First-principles data

With r²SCAN+rVV10, we obtain for TiV₄B₄P₃ [Amm2] a cell volume per atom of 10.6 Å³/atom.
With HSEsol, we obtain for Tl₂HgSnS₄ [I-42m] a calculated minimum direct band gap of 1.35 eV, a calculated band gap with SOC of 1.13 eV, a mass per unit volume of 7.07 g/cm3 and an energy relative to the most stable decomposition products of 21 meV/atom. As measured, it has a density of 6.876 g/cm³ (tetragonal, calculated from X-ray cell).
Calculations on Pb₃MgNb₂O₉ [P-3m1] with r²SCAN yield an enthalpy of formation of -2.29 eV per atom.
Calculations on Zr₂NiBe₃ [P6/mmm] with r²SCAN yield a mass per unit volume of 5.37 g/cm3, an energy relative to the most stable decomposition products of 71 meV/atom, a cohesive energy of 4.81 eV per atom and a density of states at the Fermi level of 0.72 per eV per atom.
Calculations on hexagonal NiSe [P6₃/mmc] with r²SCAN+rVV10 yield a net magnetic moment μ of 0.00 Bohr magnetons per atom.
With PBEsol, we obtain for TcP [P-6m2] a net magnetic moment μ of 0.00 Bohr magnetons per atom.
Calculations on MgCdZnTe₃ [P3m1] with PET-OMAD-S (machine-learned potential) yield a lowest zone-centre optic mode frequency (negative when imaginary) of 30.98 cm⁻¹.
With HSE06, we obtain for Tl₂NaRhF₆ [Fm-3m] a calculated minimum direct band gap of 3.976 eV.
Calculations on ScTaIn2As2 [F222] with PW91 yield a calculated band gap of 0.00 eV.
Calculations on RhTe6Cl3 [R-3c] with r²SCAN+D4 yield a mass per unit volume of 5.51 g/cm3 and an energy relative to the most stable decomposition products of -21 meV/atom.
Calculations on rock-salt RbBr [Fm-3m] with PBE yield a calculated band gap of 4.19 eV. Experiment gives it a band gap of 7.2 eV.
With r²SCAN+rVV10, we obtain for Eu₂SnF₆ [P-3m1] a ¹¹⁹Sn Mössbauer quadrupole splitting ΔEQ of 0.15 mm/s.
With r²SCAN, we obtain for CsTl4Bi3 [R-3m] an enthalpy of formation of -0.10 eV per atom.
Calculations on TiNbCN [I4₁md] with r²SCAN yield a density of states N(E) averaged over approximately EF ± 0.2 eV of 0.330 states/eV per atom.
Calculations on Li₂TaSbO₆ [R3] with r²SCAN yield an optical dielectric constant calculated with r2SCAN of 4.22.
Calculations on rock-salt PbSe [Fm-3m] with GFN1-xTB (tight binding) yield a polycrystalline longitudinal sound velocity of 4.191 km s⁻¹, an isotropic aggregate VS of 2.279 km s⁻¹ and a Debye temperature from elastic constants of 255.4 K. As measured, it has a longitudinal speed of sound of 3200 m/s (300 K, ultrasonic pulse-echo), a transverse speed of sound of 1760 m/s (NaCl type) and a Debye temperature of 138 K (cubic, single crystal).
Calculations on Na₃PO₄ [Pmn2₁] with HSE06 yield a calculated band gap of 5.78 eV.
With r²SCAN, we obtain for BaPt₂Ge₂ [P4/nmm] a mass per unit volume of 10.67 g/cm3, an energy relative to the most stable decomposition products of 46 meV/atom, a cohesive energy of 5.04 eV per atom and a density of states at the Fermi level of 0.46 per eV per atom.
With r²SCAN, we obtain for KWO₂N [P4mm] a net magnetic moment μ of 0.00 Bohr magnetons per atom.
With revPBE, we obtain for MgO a Hill shear modulus of 110.2 GPa, an E_VRH of 261.8 GPa, an elastic constant C11 of 245.3 GPa, an elastic constant C12 of 87.40 GPa and an elastic constant C44 of 137.7 GPa. In experiments on it, the shear modulus is 130 GPa, the Young's modulus is 300 GPa (rock-salt), the C11 is 289 GPa (single crystal, 293 K), the C12 is 99.6 GPa (rocksalt (cubic periclase), single crystal, 300 K, Brillouin light scattering) and the C44 is 154.6 GPa (single crystal, 298 K).
Calculations on Pt₂SnSb (10-10) [P-6m2] with RPBE yield an E_ads(C) from RPBE of 4.02 eV, a RPBE adsorption energy of CH₃ of 0.71 eV and a difference in adsorption energy (C minus CH₃) calculated with the RPBE functional of 3.31 eV.
Calculations on CdMnO2 [R-3m] with r²SCAN+U yield an enthalpy of formation of -1.64 eV per atom.
Calculations on tetragonal PbTiO₃ [P4mm] (+1.6% biaxial strain in the (001) plane) with GW (G0W0@PBE) yield a calculated minimum direct band gap of 3.409 eV.
With LDA, we obtain for TiSiCN [P4/mmm] a density of states N(E) averaged over approximately EF ± 0.2 eV of 0.327 states/eV per atom and an average band velocity magnitude at EF of 6.772 10⁵ m/s.